Calculated properties

formula, space group, method, result, measured
LiPt2, #227, DFT (PBEsol), volume 16.5 A^3/atom, volume = 18.29 Å³/atom (diffraction)
Fe2O2(TeO3), #14, r2SCAN+U, crystallographic density D_x 5.25 g cm⁻³; formation energy ΔE_cp relative to the most competing phases 1 meV per atom, -